In experiments on unstrained SiC (6-layer polytype, P63mc), the volume is 10.36 Å³/atom (diffraction). With PBE+D3(BJ), we obtain for 6H-SiC (P6₃mc) (+3% axial strain in the [0001] direction) a volume of 10.6 Å³ per atom.
With DFT-r2SCAN, we obtain for CeThN3 (R-3m) a net magnetic moment of 0.00 μB per atom.
With DFT-PBEsol, we obtain for zinc-blende SiGe (F-43m) (-1.5% biaxial strain in the (001) plane) (remark: doubtful: the gap is so narrow that the bands may be inverted) a mean electron effective mass of 0.27 electron masses.
Calculations on NbAs₂ (C2/m) with DFT-PBEsol yield a formation energy of -0.59 eV per atom.
Calculations on HgAsSe3 (C2/m) with PBE+D3(BJ) yield a computed band gap of 0.00 eV.
Calculations on Al₃PAs₂ (P3m1) with GFN1-xTB (tight binding) yield a lowest optical phonon at the zone centre (negative if imaginary) of 45.71 cm⁻¹.
Calculations on CoRuCuAl (I4̄m2) with DFT (LDA) (remark: doubtful: it includes the strain energy of another functional's geometry) yield a formation energy of -0.08 eV per atom.
With DFT-r2SCAN, we obtain for ScCo₂Al (Fm3̄m) a density of 6.00 g/cm³, an energy above competing phases of 3 meV/atom, a cohesive energy of 4.69 eV/atom and a states at Fermi level of 0.30 per eV per atom.
With PBE+SOC, we obtain for ordered Mo₀.₅W₀.₅C (P3̄m1) a density of states within about 0.2 eV of the Fermi level of 0.294 states/eV per atom and a mean Fermi velocity of 3.337 10⁵ m/s.
With DFT-PBE, we obtain for GaAl₂PSb₂ (Cm) a volume of 26.7 Å³ per atom.
Calculations on Ga in Si(001) at +2% strain under H at Δμ = −0.4 eV with DFT-r2SCAN yield a surface energy of 0.727 J/m², a clearing potential of -1.07 eV, a distance to a phase boundary of 0.21 eV and a segregation energy of -0.427 eV.
With PBE+D3(BJ), we obtain for a sheet of TiSSe (P63mc) (4 layers) a cleavage energy of 0.52 J/m².
Calculations on Cs₂S₂ (Immm) with an independent-particle absorption spectrum (r2SCAN+rVV10, shifted to HSE06's gap) yield a birefringence at 589 nm of 0.195, a refractive index at 589 nm of 1.85 and a computed height of the onset of absorption above the band gap of 0.44 eV.
Calculations on NaFeO₂·H₂O (P2₁2₁2₁) with r2SCAN+rVV10 yield a density of 3.07 g/cm³, an energy above competing phases of 25 meV/atom and a cohesive energy of 4.23 eV/atom.
With r2SCAN+rVV10, we obtain for NaCdBr₃ (R3c) a net magnetic moment of 0.00 μB per atom.
With DFT-HSE06, we obtain for Tl3BiSe3 (R3m) a computed least direct gap of 1.33 eV.
Calculations on zinc-blende ZnSe (F-43m) (+2% biaxial strain in the (111) plane) with PET-OMat-S+D3(BJ) (machine-learned potential) yield a lowest optical phonon at the zone centre (negative if imaginary) of 197.2 cm⁻¹.
With GFN1-xTB (tight binding), we obtain for ordered CuI₀.₇₅Br₀.₂₅ (P4̄3m) a volume of 28.5 Å³ per atom.
Measurements on Ag3SbS3 (pyrargyrite, R3c) find a density of 5.82 g/cm³. With r2SCAN+rVV10, we obtain for Ag₃SbS₃ (P6₃) a density of 5.46 g/cm³, an energy above competing phases of 135 meV/atom and a cohesive energy of 3.15 eV/atom.
Calculations on Cs₃NiO₂(O₂)₂ (P1) with r2SCAN+U yield a lead of parallel spins over the best other order of 2 meV per magnetic atom.
Calculations on GdCrF₆ (Fm3̄m) with r2SCAN+U yield a density of 3.83 g/cm³ and an energy above competing phases of 64 meV/atom.
Calculations on Ba2CdAs2 (Cmc21) with r2SCAN with spin-orbit coupling yield a spin splitting at the conduction edge in r2SCAN of 0.000 meV, a Rashba coefficient of the conduction edge in r2SCAN of 0.08 eV Å, a share of the conduction edge's spins on one axis in r2SCAN of 53 %, an overall share of the conduction edge's spins on one axis in r2SCAN of 53 % and a valley splitting of the valence edge in r2SCAN of 0.000 meV.
As measured, ScSb (Fm-3m) has a volume of 24.87 Å³/atom (diffraction). Calculations on B1 ScSb with DFT (LDA) yield a volume of 23.6 Å³ per atom.
With DFT-PBE, we obtain for Ag₂TaNbO₆ (R3̄) a mean electron effective mass of 0.45 electron masses.
Calculations on pyrite-type NiAs₂ (Pa3̄) with PET-OMAD-S (machine-learned potential) yield a shear modulus (Hill average) of 53.46 GPa, a Young's modulus (Hill average) of 140.0 GPa, an elastic constant C11 of 214.6 GPa, an elastic constant C12 of 76.23 GPa, an elastic constant C44 of 44.94 GPa and a Poisson's ratio (Hill average) of 0.309.
With PBEsol+DMFT at 600 K, paramagnetic, we obtain for CuNiF₆ (R3̄) (double counting: following, kelvin: 600) a paramagnet's gap by DMFT of 4.1 eV, a paramagnet's largest lasting local moment along one axis by DMFT of 2.8 μB and a largest instantaneous local moment along one axis by DMFT of 2.82 μB.
Calculations on AlVO4 (I-4m2) (+1% biaxial strain in the (100) plane, other dimensions held) with PW91 yield a hole mass (harmonic mean over directions) of 2.015 m_e, an energy relative to the unstrained cell of 2.519 meV/atom and a mean in-plane stress, positive in tension of 3.774 GPa.
With DFT-PBE, we obtain for V₃CrSiB₄ (Pmmn) a formation energy of -0.68 eV per atom.
Calculations on Sr₂VWO₆ (I4/m) with r2SCAN+U yield a density of 6.82 g/cm³ and an energy above competing phases of -19 meV/atom.
With DFT-PBEsol, we obtain for TaVMoC₂ (R3m) a resistivity times mean free path, ρλ (in the basal plane) of 8.469 10⁻¹⁶ Ω m², a resistivity times mean free path, ρλ (along c) of 6.970 10⁻¹⁶ Ω m², a Poisson's ratio (Hill average) of 0.281, a longitudinal speed of sound in a polycrystal of 6.798 km/s, a transverse speed of sound in a polycrystal of 3.751 km/s and an elastic Debye temperature of 555.5 K.
With DFT-r2SCAN, we obtain for SrLuCu₂Sb₂ (P3̄m1) a net magnetic moment of 0.00 μB per atom.
With r2SCAN+rVV10, we obtain for AgPbI₃ (P2₁/m) a density of 6.09 g/cm³ and a cohesive energy of 2.67 eV/atom.